formula & symmetry & case & theory & remark & result & expt. \\
\hline
Zr2Co3Ru & P63/mmc & recoil-free γ-ray resonance absorption by ruthenium-99 & r2SCAN meta-GGA & - & asymmetry parameter of the electric field gradient at Ru 0.00 & - \\
Pd12Cu3Ga & P4/mmm & - & r2SCAN meta-GGA & - & real part of the dielectric constant at a wavelength of 633 nm -13; imaginary part of the dielectric constant at a wavelength of 633 nm 18 & - \\
CaP4 (010) & P21/c & 7.7 Å film & PET-OMAD-S+D3(BJ) (machine-learned potential) & - & specific surface energy 1.14 J/m² & - \\
ZnGeAsP & Cc & Ge-on-Zn antisite, in the growth that favours it most & r2SCAN with HSE06 band edges & further charges may be stable & formation energy with the Fermi level at midgap 1.48 eV & - \\
MnRhTe4 & P2/m & - & r2SCAN+rVV10 & - & net spin moment 0.00 μ_B/atom & - \\
La3HfP5 & P63/mcm & - & r2SCAN meta-GGA & - & R at λ = 450 nm 42 %; R at λ = 550 nm 44 %; R at λ = 633 nm 42 %; R at λ = 650 nm 42 % & - \\
baddeleyite-type HfO2 & - & Lu–La complex (Lu_Hf–La_Hf) & HSE06 hybrid DFT & the host may rearrange around La_Hf–Lu_Hf(+1); the host may rearrange around La_Hf(+1) & association energy ((La_Hf-Lu_Hf)⁺ from La_Hf⁺ + Lu_Hf⁰, energy cost of separating the pair) 1.20 eV & - \\
cubic In5AgS8 & - & - & DFT (PBEsol) & - & N(E) within ~0.4 eV of EF 0.244 states/eV per atom; frequency of the highest optical mode at Γ in the computed cell 360.7 cm^-1 & - \\
BaHI3O9 & P21/c & H vacancy, in equilibrium with the phases into which the crystal would decompose & r2SCAN with HSE06 band edges & - & formation energy with the Fermi level at midgap -0.17 eV & - \\
zinc-blende SiGe & F-43m & -3.6% uniaxial strain along [001] & Tersoff (force field) & - & V/N 21.0 Å3/atom & - \\
Ag2Cr3TaS8 & P2221 & - & r2SCAN meta-GGA & - & occupied S 3p band center relative to the Fermi level -3.50 eV & - \\
IrGe & P213 & - & DFT (PBEsol) & - & softest optical mode frequency at q = 0 (negative if unstable) 91.58 cm^-1 & - \\
Cr2V2OF6 & Fd-3m & - & r2SCAN+U & - & μ_Cr 3.40 μ_B; μ_O -0.09 μ_B; μ_F 0.02 μ_B & - \\
TaTcSi & P-62m & - & r2SCAN meta-GGA & - & magnitude of the Tc quadrupole coupling constant 24.5 MHz; highest-frequency Tc NQR line 4.02 MHz & - \\
Zn2Al3 & C2/m & - & r2SCAN meta-GGA & - & CIE L* 96; colour parameter a* 0.00; CIELAB b* 0.00; C*ab 1 & - \\
BaO & P63/mmc & at 300 K & r2SCAN meta-GGA & - & phonon thermal conductivity 2.5 W/m-K; κL (isotopically pure) 2.5 W/m-K; κph with boundary scattering for 100 nm grains 2.3 W/m-K; phonon thermal diffusivity Dph 1.4 mm²/s; CV/V 1.85 MJ/(m³ K); anharmonic linewidth/frequency (heat-capacity-weighted, %) 7.0 & BaO (Fm-3m): thermal conductivity = 3 W/(m K) (ceramic, 298 K) \\
I4/mmm SnF4(001) on P21/c Ca3WO6(001) & - & - & r2SCAN+rVV10 & - & work per unit area to separate the interface into two free surfaces 0.570 J/m²; minimum interfacial distance 2.34 angstrom; interface dipole 2.04 eV & - \\
Hf2TiO6 & P42/mnm & neutral O vacancy, site 4f at 0.3 0.3 0, O-rich & r2SCAN meta-GGA & - & formation energy without structural relaxation 6.99 eV; total magnetic moment change ΔM 2 μ_B & - \\
cubic GaV4S8 & - & - & HSEsol & - & theoretical bandgap energy 0.83 eV & band gap = 0.26 eV (cubic lacunar spinel, single crystal, 300 K, infrared reflectivity) \\
amorphous Si45C16N39 (ρ = 2.666 g/cm³) & - & - & r2SCAN meta-GGA & a learned potential made the glass & εs 9.371 & - \\
Ag5Au3S4 & P1 & - & r2SCAN shifted to the HSE06 gap & - & RI at 589 nm (vibration direction 51° from a) 3.04; refractive index at 589 nm in a direction 22° from the b axis 3.13; refractive index at 32° from [001] at a wavelength of 589 nm 3.21 & - \\
Ir4Sn3Pb5 & P-43m & - & DFT (PBEsol) & - & polycrystalline transverse sound velocity 1.515 km s⁻¹; Debye temperature from elastic constants 179.0 K & - \\
λ-PrBO3 & - & substitutional Mg on the Pr site, in the growth that favours it most & r2SCAN with HSE06 band edges & - & charge-state +1 formation energy (EF at the VB maximum) 2.45 eV; charge-state 0 formation energy (EF at the VB maximum) 3.24 eV; charge-state -1 formation energy (EF at the VB maximum) 4.20 eV & - \\
La8RhGa2 & C2/m & - & r2SCAN meta-GGA & - & bare Drude plasma energy 2.22 eV; lowest bare plasma energy over all polarisations 2.13 eV; ħω of the lowest plasmon 10.78 eV; LSPR quality factor −ε′/ε″ (λ = 633 nm) 0.25; solar-weighted absorptance of an optically thick sample 36 %; visible light transmission (VLT) through a 10 nm film 19 % & - \\